Calculated properties

LiSc2C (space group P3m1) by r²SCAN → mean atomic volume 19 Å³/atom
In6S7 (space group P21/m) by B3LYP → a-axis lattice constant 9.369 Å, cell parameter along the b axis 3.982 Å, lattice constant c 18.017 Å, crystallographic angle β 102.65 ° [observed: a = 9.088 Å (on the paper's own axes)]
Mg₂Zn₂SiN₄ (space group P1̄, #2), spin polarization neglected by r²SCAN → density ρ 4.31 g/cm3, cohesive energy (E_coh) 4.02 eV per atom
titanium orthosilicate (space group F4̄3m, #216), point defect Co_Ti, in the growth regime where the defect forms most readily by r2SCAN with HSE06 band edges → defect formation energy of the +1 charge state for EF at the valence band edge 2.23 eV, defect formation energy of the 0 charge state for EF at the valence band edge 1.75 eV, defect formation energy of the -1 charge state for EF at the valence band edge 4.76 eV, defect formation energy of the -2 charge state for EF at the valence band edge 9.89 eV
Ba₃GaAlGe₂ (space group Imm2, #44) by r²SCAN → plasma frequency ωp 2.1 eV, ⟨v_F²⟩^(1/2) 0.39 ×10⁶ m/s, D(EF) including both spins 0.36 per eV per atom, electron–phonon coupling constant λ 0.35, transport electron-phonon coupling constant 0.38, median phonon energy weighted by α_tr²F(ω)/ω 11 meV
KTaSb₂O₆ (space group Pa3̄, #205), gap: HSE06, wavelength: 193, period: 100, width: 30, height: 150 by r2SCAN+U with the gap of HSE06, with independent particles → film n at 193 nm 2.09, k (film, λ = 193 nm) 1.19
YMgInS₄ (space group Imma, #74), point defect Va_In, in the growth regime where the defect forms most readily by r2SCAN with HSE06 band edges → defect formation energy of the +3 charge state for EF at the valence band edge -0.70 eV, defect formation energy of the +2 charge state for EF at the valence band edge 0.69 eV, defect formation energy of the +1 charge state for EF at the valence band edge 1.19 eV, defect formation energy of the 0 charge state for EF at the valence band edge 2.84 eV, defect formation energy of the -1 charge state for EF at the valence band edge 4.20 eV
film of MgB₂(101̄1) on TaNi₃(010) by r2SCAN+rVV10 → interfacial work of separation 4.08 J m⁻², minimum distance across the interface d_min 1.92 Å, work function difference (MgB₂ minus TaNi₃) -1.18 eV
Fm-3m SrS(100) on F-43m GaSb(100) by r2SCAN+rVV10 → interfacial work of separation 0.646 J m⁻², minimum distance across the interface d_min 2.46 Å, dipole-induced potential shift at the interface -1.72 eV
tetragonal scheelite bismuth vanadium tetraoxide by derived from G0W0@HSE06 → G0W0 correction to the HSE06 band gap 0.37 eV
Sc₄ZrCu (space group P4/mmm, #123) by r²SCAN → DOS at the Fermi level 1.21 per eV per atom
β-dialuminium titanium pentaoxide, temperature: 300, grain: 20, mass of: Ti, mass: 183.8 by Boltzmann equation in r2SCAN, with Ti's mass set to 183.8 → relative coherence contribution to the lattice thermal conductivity at 300 K (BTE, r2SCAN, one element's mass changed) 6.18 %, 4-phonon to total scattering rate ratio τ_4ph⁻¹/τ_tot⁻¹ for heat-carrying modes with one element's mass rescaled (phonon BTE, r2SCAN, 300 K) 8.4 %, phonon MFP at 50% κL accumulation at 300 K from the r2SCAN BTE with the atomic mass of one element modified 152.4 nm, κph,a (300 K, r2SCAN BTE, modified mass for one atomic species) 10.78 W m-1 K-1, b-axis lattice thermal conductivity at 300 K (BTE, r2SCAN) with the atomic mass of one element changed 10.87 W m-1 K-1, c-axis lattice thermal conductivity at 300 K from the Boltzmann transport equation in r2SCAN with the atomic mass of one element altered 9.06 W m-1 K-1
La3Pd2Ag3 (space group Cmcm) by r²SCAN → real part of the relative permittivity at 633 nm -1.9, imaginary part of the dielectric function at 633 nm 14
Pd₈Sb₂As (space group C2/m, #12) by r²SCAN → interband contribution to ε2 at 3 eV 10, interband contribution to ε2 at 5 eV 6.9
Na₃Li₂SbO₅ (space group C2/m, #12) by r2SCAN+SOC → r2SCAN band gap with spin-orbit coupling 2.96 eV
Ba₅Sb₃ (space group P6₃/mcm, #193) by HSE → calculated minimum vertical gap between the valence and conduction bands 0.55 eV